Simulation summary

At the r²SCAN+U level, Li2NiMnO4 [Imma] shows a net magnetization of 0.12 Bohr magnetons per atom.

At the r²SCAN level, As2La2Ni [No. 194] shows a theoretical density of 6.71 g/cm3, a ΔE vs. competing phases of 49 meV/atom, a crystal binding energy relative to isolated atoms of 5.07 eV per atom and a DOS at the Fermi level of 0.19 per eV per atom.

According to GGA-PBEsol, D022 Al3Nb has a cell volume per atom of 15.7 A^3/atom.

According to HSE, Li2O [Fm-3m] has a calculated electronic band gap of 6.60 eV. As measured, it has a band gap of 8.0 eV.

According to r²SCAN, AsBeCu [No. 216] has a calculated electronic band gap of 0.63 eV.

According to MACE-MPA-0 (machine-learned potential), C54 Si2Ti [No. 70] (+2% (001) biaxial strain) has an E_strain of 9.256 meV/atom and an average in-plane stress (tensile positive) of 5.274 GPa.

According to r²SCAN+U, Li3CrF6 [P-31c] has a cell volume per atom of 10.1 A^3/atom.

According to r²SCAN, AcZnGaH [P3m1] has a calculated electronic band gap of 0.00 eV.

At the r²SCAN+rVV10 level, Hg3Te2Se [P31] shows a cell volume per atom of 29.3 A^3/atom.

At the r²SCAN level, GaIn3Sn [No. 11] shows a cell volume per atom of 25.3 A^3/atom.

At the r²SCAN+rVV10 level, Bi2K2LiY [No. 72] shows a theoretical density of 4.54 g/cm3, a ΔE vs. competing phases of 23 meV/atom and a crystal binding energy relative to isolated atoms of 2.89 eV per atom.

At the MACE-MPA-0+D3(BJ) (machine-learned potential) level, B1 SSr shows a GH of 35.47 GPa, a Hill Young's modulus EH of 86.98 GPa, a C11 of 123.3 GPa, a C12 of 17.75 GPa, a C44 of 27.06 GPa and a Poisson's ratio (Voigt–Reuss–Hill average) of 0.226.